{"compound": "MnSeO₃", "space_group": "Pnma", "method": "r²SCAN+rVV10", "modulus of rigidity (G) [GPa]": 45, "E-modulus [GPa]": 116}
{"compound": "Sr₂Sn(001) with a Xe(100) overlayer", "method": "r²SCAN+rVV10 with HSE06 band edges", "VBM of the film relative to the substrate [eV]": -5.82, "CBM of the film relative to the substrate [eV]": 0.624}
{"compound": "CoAl(110) on ZrO2(210) (polar orthorhombic hafnia structure)", "method": "r²SCAN+rVV10", "remark": "this method failed a lab check: a work of adhesion's change between two substrates", "work of separation (WoS) [J/m^2]": 1.35, "min(W_sep, 2γ_metal) [J/m^2]": 1.35, "contact angle θ [deg]": 120}
{"compound": "Al₃Ir₄Ti", "space_group": "I4/mmm", "method": "r2SCAN meta-GGA", "titanium electric field gradient (Vzz) [×10²¹ V/m²]": -0.56, "asymmetry parameter η of the Ti EFG tensor": 0.00, "magnitude of CQ(Ti) [MHz]": 3.33, "max. NQR freq. (Ti) [MHz]": 0.713}
{"compound": "PtMg₁₁Sr", "space_group": "C2/m", "method": "r2SCAN meta-GGA", "nearest-neighbour bond length d(Mg–Pt) [Å]": 2.80, "Mg–Mg nearest-neighbor distance [Å]": 2.87, "nearest-neighbour bond length d(Sr–Mg) [Å]": 3.59}
{"compound": "AgH₄F₅", "space_group": "I4₁/a", "method": "r²SCAN with spin–orbit coupling", "r2SCAN gap with SOC [eV]": 3.36}
{"compound": "In₃AgNd", "space_group": "I4mm", "method": "mBEEF", "average DOS within approximately ±0.2 eV of the Fermi level [states/eV per atom]": 0.788, "spin polarisation near the Fermi level [%]": 57.15, "largest atomic spin magnetic moment [μ_B]": 3.254}
{"compound": "La₂O₂Te", "space_group": "I4/mmm", "system": "V(O) defect, in the growth that favours it most", "method": "r²SCAN with HSE06 band edges", "remark": "further charges may be stable", "formation energy (EF = Eg/2) [eV]": -0.30}
{"compound": "cubic perovskite NiAgF₃", "method": "r²SCAN+U shifted to the HSE06 gap", "photon energy at which the direct absorption coefficient reaches 10 μm⁻¹ [eV]": 5.83, "589 nm absorption coefficient due to k-conserving transitions [per μm]": 0.00, "theoretical maximum power conversion efficiency of a 0.5 μm thick solar cell from direct absorption [%]": 0.0}
{"compound": "Ru₅ZrSc₄", "space_group": "P4/mmm", "method": "r2SCAN meta-GGA", "Sc 3d orbital occupancy per atom": 1.8, "occupied Sc 3d band center relative to the Fermi level [eV]": -1.79, "Zr 4d orbital occupancy per atom": 2.9, "occupied Zr 4d band center relative to the Fermi level [eV]": -2.45, "Ru 4d orbital occupancy per atom": 7.5, "occupied Ru 4d band center relative to the Fermi level [eV]": -1.76}
{"compound": "VGaSe₃", "space_group": "P2₁/m", "method": "r²SCAN with spin–orbit coupling", "V orbital magnetic moment (spin quantization axis along b) [μ_B]": -0.018}
{"compound": "Zn₂Ca₂OSe₂F₂", "space_group": "I4/mmm", "method": "SevenNet-l3i5 (machine-learned potential)", "K0 [GPa]": 67}
{"compound": "SrPdCu2Ga", "space_group": "Imm2", "method": "r2SCAN meta-GGA", "unscreened Drude plasma energy [eV]": 5.05, "smallest principal Drude plasma energy ħω_p [eV]": 3.88, "lowest volume plasmon energy Ep [eV]": 11.63, "−Re(ε)/Im(ε) at a wavelength of 633 nm": 0.88, "solar absorptance of an opaque sample [%]": 31, "visible light transmission (VLT) through a 10 nm film [%]": 37}
{"compound": "HfBa₂O₄", "space_group": "I4/mmm", "method": "r²SCAN+rVV10", "total magnetic moment per atom [μ_B/atom]": 0.00}
{"compound": "Ba4TiN4", "space_group": "P-1", "system": "Si on N's site, site 2i at 0.08 0.64 0.14", "method": "r²SCAN with HSE06 band edges", "(3+/2+) charge transition level below the CBM [eV]": 1.65, "(2+/1+) charge transition level above the VBM [eV]": 0.71, "(2+/1+) charge transition level below the CBM [eV]": 0.96}
{"compound": "Al₃Ni₂Pt", "space_group": "P4/mmm", "system": "Pb(Al) defect (14-fold site), 1 in 12", "method": "OFR2", "remark": "doubtful: it includes the strain energy of another functional's geometry", "energy of substitution [eV]": 2.81}
{"compound": "hexagonal close-packed Ti", "expt.": "volume 17.64 Å³/atom (diffraction)", "method": "DFT (PBEsol)", "V/N [Å³ per atom]": 16.7}
{"compound": "C₈H₆CdClN₃O₃S", "space_group": "P2₁", "method": "r²SCAN and r²SCAN+rVV10", "refractive index for light polarized along the b axis": 1.639, "RI for light linearly polarised in the direction θ = 49° (from z), φ = 180° (from x)": 1.645, "RI for light linearly polarised in the direction θ = 41° (from z), φ = 0° (from x)": 1.849}
{"compound": "BaSr2Sc2O6", "space_group": "I4/mmm", "system": "holes", "method": "HSE06 with spin–orbit coupling", "900 K Seebeck coefficient when doped to 1e+18 carriers per cubic centimeter [μV/K]": 744, "900 K Seebeck coefficient when doped to 1e+19 carriers per cubic centimeter [μV/K]": 546, "900 K Seebeck coefficient when doped to 1e+20 carriers per cubic centimeter [μV/K]": 349, "900 K Seebeck coefficient when doped to 1e+21 carriers per cubic centimeter [μV/K]": 168}
{"compound": "Tl₂SeS", "space_group": "Fmmm", "method": "BSE on r²SCAN", "linear dichroism in S K-edge XAS [Mb]": 0.46, "BSE core-exciton binding energy of the first S K-edge peak [eV]": 0.1}
{"compound": "TlBiSnS3", "space_group": "P21/m", "method": "r²SCAN shifted to the HSE06 gap with spin–orbit coupling", "RI at 589 nm (along b)": 4.38, "n (λ = 589 nm, E at 35° to c)": 4.20, "refractive index at 589 nm in a direction 30° from the a axis": 4.50}
{"compound": "Fe3Cr2P6TeO24", "space_group": "R3", "method": "r²SCAN+U", "electron effective mass [m0]": 21.00}
{"compound": "C₁₆H₁₀ClCuN₅O", "space_group": "P1̄", "method": "r²SCAN+rVV10", "energy above the ground-state hull [meV per atom]": 311, "E_coh [eV atom⁻¹]": 5.25, "ρ [g/cm³]": 1.85}
{"compound": "Pt₂Ta", "space_group": "Cmcm", "system": "-1.5% uniaxial strain along [100]", "expt.": "unstrained Pt2Ta (Cmcm): volume 15.90 Å³/atom (diffraction)", "method": "r2SCAN meta-GGA", "V/N [Å³ per atom]": 16.0}
{"compound": "Ag2V2O7", "space_group": "P-1", "method": "r²SCANh", "V/N [Å³ per atom]": 13.9}
{"compound": "Y6InS4", "space_group": "Cmcm", "method": "r2SCAN meta-GGA", "electron population outside the atomic regions per formula unit": 0.23}
{"compound": "CuDy₃O", "space_group": "Cmcm", "method": "r²SCAN with the coupling to phonons", "Sommerfeld coefficient γ (r2SCAN, SOC-corrected where applicable) [mJ/(mol K²)]": 10.37}
{"compound": "Sn₃Pt₁₂Cr", "space_group": "P4/mmm", "method": "r2SCAN meta-GGA", "magnitude of the Cr spin magnetic moment with spin-orbit coupling [μ_B]": 3.21, "net μ_spin (SOC) [μB per formula unit]": 3.27}
{"compound": "BiCO₃F", "space_group": "P6̄2m", "method": "r2SCAN meta-GGA", "energy above the ground-state hull [meV per atom]": 13, "E_coh [eV atom⁻¹]": 4.90, "ρ [g/cm³]": 6.76, "ΔEf with SOC [eV atom⁻¹]": -1.579}
{"compound": "CdBeSi₂P₄", "space_group": "I4̄", "system": "Al(Be) defect, in the growth that favours it most", "method": "r²SCAN with HSE06 band edges", "formation energy (EF = Eg/2) [eV]": -0.16}
{"compound": "RbLiPu2S4", "space_group": "Cmcm", "method": "r²SCAN shifted to the HSE06 gap", "n(0)": 2.37, "ε∞": 5.61, "index of refraction at 589 nm": 2.45}
{"compound": "VPS₄", "space_group": "C2/m", "system": "(111̄) facet, top layer S, then S, P and V", "method": "r²SCAN+rVV10", "vertical relaxation of surface sulfur (negative towards the centre of the slab) [Å]": 0.04}